Simulation summary

Within DFT-HSE06, rhombohedral Ag3 Br8 Zr1 in R-3m is found to have a theoretical band gap in one spin channel of 2.99 eV.
amorphous Ta54Nb36Si10 oxide was studied in r²SCAN+rVV10 (remark: a learned potential made the glass; this method failed its lab check; its conductivities tend to be low), where its diffuson thermal conductivity (Allen-Feldman) at 300 K equals 0.660 W/mK and its 300 K thermal diffusivity equals 0.317 mm²/s.
Within r²SCAN+rVV10, Cs3K3Te4Se2 in P-62m is found to have an atomic volume of 44.6 Å³ per atom.
C2HgN2Se2 in P21/c was studied in r²SCAN+D3(BJ), where its lowest ω_opt(Γ) (< 0 if imaginary) equals 13.34 cm-1.
A Mo-on-vanadium substitution (Mo_{V}) in orthorhombic Ba2 N3 V1 in Cmce was studied in r²SCAN with HSE06 band edges (remark: further charges may be stable), where its number of unpaired electrons per defect of charge +1 equals 0.00 and its number of unpaired electrons per defect of charge 0 equals 1.
Within DFT-PBEsol, rhombohedral Au1 Ba2 N1 in R-3m is found to have a bulk elastic modulus of 42 GPa.
P-type carriers in rhombohedral K3 Sb1 Se4 in R3c was studied in r²SCAN+SOC, where its Seebeck coefficient α for a doping density of 1e+18/cm³ at 600 K equals 685 μV/K, its Seebeck coefficient α for a doping density of 1e+19/cm³ at 600 K equals 487 μV/K, its Seebeck coefficient α for a doping density of 1e+20/cm³ at 600 K equals 294 μV/K and its Seebeck coefficient α for a doping density of 1e+21/cm³ at 600 K equals 121 μV/K.
monoclinic Au2 Ir1 La4 Rh1 in P2/m was studied in DFT-r2SCAN, where its shear modulus G equals 24.4 GPa, its tensile modulus equals 64.8 GPa, its Poisson coefficient equals 0.33, its ρ_calc equals 9.28 g/cm^3, its bulk modulus under hydrostatic loading equals 63.9 GPa and its A^U equals 0.87.
orthorhombic Ba1 O3 Si1 in P212121 (-2.4% (100) biaxial strain) was studied in DFT-HSE06, where its theoretical energy band gap equals 6.46 eV.
tetragonal Li1 Rb1 Se1 in P4/nmm (300 K) was studied in r²SCAN+rVV10, where its median mean free path of heat carriers equals 15 nm, its median phonon group velocity (heat-carrying modes) equals 1.9 km/s and its median τph (heat carriers) equals 7.7 ps.
Within DFT-HSE06, monoclinic B1 Cs1 S3 Tl2 in P21/m is found to have a theoretical energy band gap of 2.51 eV.
Within DFT-r2SCAN, tetragonal Au1 Nb1 Ni1 Zn1 in P4mm is found to have a Fermi-level density of states g(EF) in the presence of SOC of 0.69 per eV per atom.
monoclinic Pd3 Pt1 Te1 in C2/m was studied in DFT-r2SCAN, where its dNN(Pd–Te) equals 2.61 Å and its dNN(Pt–Te) equals 2.61 Å.
Within DFT-HSE06, orthorhombic Pd1 Ti1 in Pmma (in the TiAg lattice) is found to have a lowest ω_opt(Γ) (< 0 if imaginary) of 64.70 cm-1.
Within DFT-r2SCAN, orthorhombic Os1 Y3 in Pnma is found to have an electronic density of states at the Fermi level N(EF) of 0.70 per eV per atom.
A Ge-on-O substitution (Ge_{O}) (site 1 of 4) in monoclinic Ba2 O3 Zn1 in C2/c (on 1 of 12 sublattice sites) was studied in DFT-HSE06, where its ΔE_sub equals 5.78 eV.
Within PBE0, ZrSi2 in Cmcm is found to have a bulk elastic modulus of 139 GPa.
Within DFT-r2SCAN, Mg2PtSi in P63/mmc is found to have a mean Bader atomic volume of magnesium of 6.1 Å^3, a mean Bader atomic volume of platinum of 35.7 Å^3 and a mean Bader atomic volume of silicon of 19.5 Å^3.
CrFe2Ni9 in P4/mmm was studied in DFT-r2SCAN, where its bulk elastic modulus equals 198 GPa.
hexagonal Fe1 Ni6 Rh1 in P-6m2 was studied in DFT-r2SCAN, where its volume-normalized absorption cross section of a small nanosphere in water (400–700 nm) equals 11 μm²/μm³ and its volume-normalized absorption cross section of a small nanosphere in water (700–1350 nm) equals 3.3 μm²/μm³.
HfTiSi in P-62m was studied in r²SCAN+SOC, where its atomic volume equals 17.1 Å³ per atom.
BaMgO2 in P3121 was studied in PBE0, where its atomic volume equals 16.9 Å³ per atom.
Within DFT-r2SCAN, cubic Ni2 Sn1 Yb1 in Fm-3m is found to have a Drude plasma frequency of 3.71 eV, a root-mean-square Fermi velocity of 1.96 ×10⁵ m/s and a current spin polarisation P of 49 %.
Within vdW-DF2, trigonal Al3 Pt2 in P-3m1 is found to have a formation enthalpy of -1.00 eV per atom. Measurements on it find a formation enthalpy of -475 kJ/mol (quoted from the de Boer and Pretorius compilations).